r2SCAN meta-GGA predicts that Hf<sub>3</sub>Ir<sub>2</sub>CuAl<sub>3</sub> (space group #189) has an energy above the hull (EAH) of 11 meV/atom, a cohesive energy of 6.15 eV per atom, a density of states at the Fermi energy of 0.22 per eV per atom, a Sommerfeld parameter γ from the bare DOS at E<sub>F</sub> of 4.68 mJ/(mol K²), a density ρ of 11.76 g cm⁻³ and a formation energy per atom including spin-orbit coupling of -0.824 eV per atom. r2SCAN meta-GGA gives GdNpRu2 (space group P4/mmm) an energy above the hull (EAH) of 73 meV/atom, a cohesive energy of 5.56 eV per atom, a density of states at the Fermi energy of 0.85 per eV per atom, a Sommerfeld parameter γ from the bare DOS at E<sub>F</sub> of 8.00 mJ/(mol K²), a density ρ of 12.55 g cm⁻³ and a formation energy per atom including spin-orbit coupling of -0.347 eV per atom. r2SCAN meta-GGA gives Y<sub>2</sub>MnAg (space group #123) an energy above the hull (EAH) of 41 meV/atom, a cohesive energy of 3.74 eV per atom, a density of states at the Fermi energy of 0.79 per eV per atom, a Sommerfeld parameter γ from the bare DOS at E<sub>F</sub> of 7.44 mJ/(mol K²) and a density ρ of 5.94 g cm⁻³. r²SCAN+rVV10 predicts that In<sub>4</sub>SnGeS<sub>8</sub> (space group #160) has an energy above the hull (EAH) of 108 meV/atom, a cohesive energy of 3.62 eV per atom, a density of states at the Fermi energy of 0.17 per eV per atom, a Sommerfeld parameter γ from the bare DOS at E<sub>F</sub> of 5.6 mJ/(mol K²), a density ρ of 4.45 g cm⁻³ and a formation energy per atom including spin-orbit coupling of -0.560 eV per atom. r2SCAN meta-GGA gives Li<sub>2</sub>CrZr<sub>2</sub>S<sub>6</sub> (space group #12) an energy above the hull (EAH) of 32 meV/atom, a cohesive energy of 4.83 eV per atom, a density of states at the Fermi energy of 0.26 per eV per atom, a Sommerfeld parameter γ from the bare DOS at E<sub>F</sub> of 6.8 mJ/(mol K²) and a density ρ of 3.54 g cm⁻³. r2SCAN meta-GGA gives ScMgCu<sub>4</sub>Sn<sub>2</sub> (space group #123) an energy above the hull (EAH) of 132 meV/atom, a cohesive energy of 3.66 eV per atom, a density of states at the Fermi energy of 0.25 per eV per atom, a Sommerfeld parameter γ from the bare DOS at E<sub>F</sub> of 4.72 mJ/(mol K²), a density ρ of 7.26 g cm⁻³ and a formation energy per atom including spin-orbit coupling of -0.177 eV per atom. r²SCAN+U predicts that AgCuMnCl<sub>6</sub> (space group #163) has an energy above the hull (EAH) of 34 meV/atom, a density of states at the Fermi energy of 0.44 per eV per atom, a Sommerfeld parameter γ from the bare DOS at E<sub>F</sub> of 9.45 mJ/(mol K²) and a density ρ of 3.73 g cm⁻³. r2SCAN meta-GGA predicts that ScAuIn (space group #194) has an energy above the hull (EAH) of 55 meV/atom, a cohesive energy of 3.98 eV per atom, a density of states at the Fermi energy of 0.45 per eV per atom, a Sommerfeld parameter γ from the bare DOS at E<sub>F</sub> of 3.21 mJ/(mol K²), a density ρ of 9.79 g cm⁻³ and a formation energy per atom including spin-orbit coupling of -0.710 eV per atom. r2SCAN meta-GGA gives MoP (space group #187) an energy above the hull (EAH) of 0.0 meV/atom, a cohesive energy of 5.22 eV per atom, a density of states at the Fermi energy of 0.37 per eV per atom, a Sommerfeld parameter γ from the bare DOS at E<sub>F</sub> of 1.74 mJ/(mol K²) and a density ρ of 7.31 g cm⁻³. Measurements on MoP (P-6m2) find a Sommerfeld coefficient of 2.38 mJ/(mol K²) (from the heat capacity, on a single crystal) and a density of 7.2 g/cm³ (X-ray). r2SCAN meta-GGA gives Y2MgRh4Si3 (space group P-4m2) an energy above the hull (EAH) of 32 meV/atom, a cohesive energy of 5.59 eV per atom, a density of states at the Fermi energy of 0.64 per eV per atom, a Sommerfeld parameter γ from the bare DOS at E<sub>F</sub> of 15.1 mJ/(mol K²) and a density ρ of 6.86 g cm⁻³. r²SCAN+rVV10 predicts that La<sub>2</sub>Sb (space group #139) has an energy above the hull (EAH) of 0.0 meV/atom, a cohesive energy of 4.84 eV per atom, a density of states at the Fermi energy of 0.90 per eV per atom, a Sommerfeld parameter γ from the bare DOS at E<sub>F</sub> of 6.39 mJ/(mol K²), a density ρ of 6.81 g cm⁻³ and a formation energy per atom including spin-orbit coupling of -1.093 eV per atom. Experimentally, La2Sb (I4/mmm) has a density of 6.87 g/cm³ (298 K, X-ray density) and a formation enthalpy of -293.8 kJ/mol (300 K, direct-reaction isoperibol calorimetry). r2SCAN meta-GGA gives Ta<sub>6</sub>VMo<sub>5</sub> (space group #71) an energy above the hull (EAH) of 14 meV/atom, a cohesive energy of 6.89 eV per atom, a density of states at the Fermi energy of 0.63 per eV per atom, a Sommerfeld parameter γ from the bare DOS at E<sub>F</sub> of 17.6 mJ/(mol K²), a density ρ of 13.49 g cm⁻³ and a formation energy per atom including spin-orbit coupling of -0.183 eV per atom. r2SCAN meta-GGA gives Ca<sub>2</sub>MnRh<sub>4</sub>Sb<sub>3</sub> (space group #115) an energy above the hull (EAH) of 39 meV/atom, a cohesive energy of 4.42 eV per atom, a density of states at the Fermi energy of 0.50 per eV per atom, a Sommerfeld parameter γ from the bare DOS at E<sub>F</sub> of 11.7 mJ/(mol K²), a density ρ of 7.46 g cm⁻³ and a formation energy per atom including spin-orbit coupling of -0.738 eV per atom. r2SCAN meta-GGA gives La<sub>3</sub>IrAl<sub>3</sub>Ge<sub>2</sub> (space group #189) an energy above the hull (EAH) of 50 meV/atom, a cohesive energy of 5.03 eV per atom, a density of states at the Fermi energy of 0.27 per eV per atom, a Sommerfeld parameter γ from the bare DOS at E<sub>F</sub> of 5.76 mJ/(mol K²), a density ρ of 6.83 g cm⁻³ and a formation energy per atom including spin-orbit coupling of -0.872 eV per atom. r2SCAN meta-GGA predicts that CrCoRh6 (space group P4/mmm) has an energy above the hull (EAH) of 19 meV/atom, a cohesive energy of 5.17 eV per atom, a density of states at the Fermi energy of 0.89 per eV per atom, a Sommerfeld parameter γ from the bare DOS at E<sub>F</sub> of 16.72 mJ/(mol K²) and a density ρ of 11.31 g cm⁻³. r2SCAN meta-GGA predicts that Sc<sub>10</sub>Ge<sub>3</sub>Sb<sub>3</sub> (space group #189) has an energy above the hull (EAH) of 30 meV/atom, a cohesive energy of 4.64 eV per atom, a density of states at the Fermi energy of 0.71 per eV per atom, a Sommerfeld parameter γ from the bare DOS at E<sub>F</sub> of 26.6 mJ/(mol K²), a density ρ of 4.99 g cm⁻³ and a formation energy per atom including spin-orbit coupling of -0.922 eV per atom. r2SCAN meta-GGA gives BaPd<sub>2</sub>InGa (space group #129) an energy above the hull (EAH) of 31 meV/atom, a cohesive energy of 3.80 eV per atom, a density of states at the Fermi energy of 0.54 per eV per atom, a Sommerfeld parameter γ from the bare DOS at E<sub>F</sub> of 6.35 mJ/(mol K²) and a density ρ of 7.81 g cm⁻³. r2SCAN meta-GGA gives NbCo4In (space group F-43m) an energy above the hull (EAH) of 79 meV/atom, a cohesive energy of 4.63 eV per atom, a density of states at the Fermi energy of 0.96 per eV per atom, a Sommerfeld parameter γ from the bare DOS at E<sub>F</sub> of 13.50 mJ/(mol K²) and a density ρ of 9.23 g cm⁻³. r2SCAN meta-GGA predicts that La<sub>4</sub>RuGe<sub>3</sub> (space group #25) has an energy above the hull (EAH) of 109 meV/atom, a cohesive energy of 4.97 eV per atom, a density of states at the Fermi energy of 0.49 per eV per atom, a Sommerfeld parameter γ from the bare DOS at E<sub>F</sub> of 9.28 mJ/(mol K²) and a density ρ of 6.95 g cm⁻³. r2SCAN meta-GGA predicts that Sc<sub>3</sub>Hf<sub>2</sub>Al<sub>3</sub> (space group #71) has an energy above the hull (EAH) of 86 meV/atom, a cohesive energy of 4.77 eV per atom, a density of states at the Fermi energy of 0.55 per eV per atom, a Sommerfeld parameter γ from the bare DOS at E<sub>F</sub> of 10.48 mJ/(mol K²), a density ρ of 5.88 g cm⁻³ and a formation energy per atom including spin-orbit coupling of -0.323 eV per atom. r²SCAN+rVV10 gives La5As4P (space group Immm) an energy above the hull (EAH) of 2 meV/atom, a cohesive energy of 5.52 eV per atom, a density of states at the Fermi energy of 0.02 per eV per atom, a Sommerfeld parameter γ from the bare DOS at E<sub>F</sub> of 0.5 mJ/(mol K²) and a density ρ of 5.85 g cm⁻³. r2SCAN meta-GGA predicts that HfCuGaGe (space group #129) has an energy above the hull (EAH) of 57 meV/atom, a cohesive energy of 4.62 eV per atom, a density of states at the Fermi energy of 0.42 per eV per atom, a Sommerfeld parameter γ from the bare DOS at E<sub>F</sub> of 4.00 mJ/(mol K²), a density ρ of 9.89 g cm⁻³ and a formation energy per atom including spin-orbit coupling of -0.375 eV per atom. r2SCAN meta-GGA predicts that Nb<sub>2</sub>RhCu (space group #123) has an energy above the hull (EAH) of 66 meV/atom, a cohesive energy of 5.76 eV per atom, a density of states at the Fermi energy of 0.71 per eV per atom, a Sommerfeld parameter γ from the bare DOS at E<sub>F</sub> of 6.72 mJ/(mol K²) and a density ρ of 9.65 g cm⁻³. r2SCAN meta-GGA predicts that V7Pt (space group I4/mmm) has an energy above the hull (EAH) of 14 meV/atom, a cohesive energy of 5.07 eV per atom, a density of states at the Fermi energy of 0.65 per eV per atom, a Sommerfeld parameter γ from the bare DOS at E<sub>F</sub> of 12.16 mJ/(mol K²), a density ρ of 8.59 g cm⁻³ and a formation energy per atom including spin-orbit coupling of -0.276 eV per atom. r2SCAN meta-GGA predicts that CrAl<sub>5</sub> (space group #167) has an energy above the hull (EAH) of 50 meV/atom, a cohesive energy of 3.66 eV per atom, a density of states at the Fermi energy of 0.32 per eV per atom, a Sommerfeld parameter γ from the bare DOS at E<sub>F</sub> of 4.56 mJ/(mol K²) and a density ρ of 3.50 g cm⁻³. r2SCAN meta-GGA predicts that HfZrAg<sub>2</sub> (space group #99) has an energy above the hull (EAH) of 0.0 meV/atom, a cohesive energy of 4.56 eV per atom, a density of states at the Fermi energy of 0.54 per eV per atom, a Sommerfeld parameter γ from the bare DOS at E<sub>F</sub> of 5.08 mJ/(mol K²), a density ρ of 10.25 g cm⁻³ and a formation energy per atom including spin-orbit coupling of -0.119 eV per atom. r2SCAN meta-GGA gives Y<sub>2</sub>Ir<sub>3</sub>ZnSi<sub>4</sub> (space group #115) an energy above the hull (EAH) of 64 meV/atom, a cohesive energy of 5.93 eV per atom, a density of states at the Fermi energy of 0.45 per eV per atom, a Sommerfeld parameter γ from the bare DOS at E<sub>F</sub> of 10.5 mJ/(mol K²), a density ρ of 9.24 g cm⁻³ and a formation energy per atom including spin-orbit coupling of -0.949 eV per atom. r2SCAN meta-GGA gives Ru5RhAl6 (space group Cmmm) an energy above the hull (EAH) of 2 meV/atom, a cohesive energy of 5.68 eV per atom, a density of states at the Fermi energy of 0.68 per eV per atom, a Sommerfeld parameter γ from the bare DOS at E<sub>F</sub> of 19.2 mJ/(mol K²) and a density ρ of 8.05 g cm⁻³. r²SCAN+rVV10 predicts that NiTeSe (space group #156) has an energy above the hull (EAH) of 7 meV/atom, a cohesive energy of 3.66 eV per atom, a density of states at the Fermi energy of 0.41 per eV per atom, a Sommerfeld parameter γ from the bare DOS at E<sub>F</sub> of 2.91 mJ/(mol K²), a density ρ of 7.29 g cm⁻³ and a formation energy per atom including spin-orbit coupling of -0.288 eV per atom. Experimentally, NiTeSe (kitkaite, hexagonal, P-3m1) has a density of 7.19 g/cm³. r2SCAN meta-GGA gives CaNi<sub>2</sub>Zn<sub>9</sub> (space group #141) an energy above the hull (EAH) of 21 meV/atom, a cohesive energy of 2.30 eV per atom, a density of states at the Fermi energy of 0.57 per eV per atom, a Sommerfeld parameter γ from the bare DOS at E<sub>F</sub> of 16.1 mJ/(mol K²) and a density ρ of 7.00 g cm⁻³. r2SCAN meta-GGA gives Pd<sub>5</sub>PtZn<sub>4</sub> (space group #123) an energy above the hull (EAH) of 42 meV/atom, a cohesive energy of 3.70 eV per atom, a density of states at the Fermi energy of 0.30 per eV per atom, a Sommerfeld parameter γ from the bare DOS at E<sub>F</sub> of 7.0 mJ/(mol K²), a density ρ of 11.61 g cm⁻³ and a formation energy per atom including spin-orbit coupling of -0.493 eV per atom. r2SCAN meta-GGA gives SrNiPdAl5 (space group Imm2) an energy above the hull (EAH) of 4 meV/atom, a cohesive energy of 4.14 eV per atom, a density of states at the Fermi energy of 0.30 per eV per atom, a Sommerfeld parameter γ from the bare DOS at E<sub>F</sub> of 5.60 mJ/(mol K²) and a density ρ of 4.43 g cm⁻³.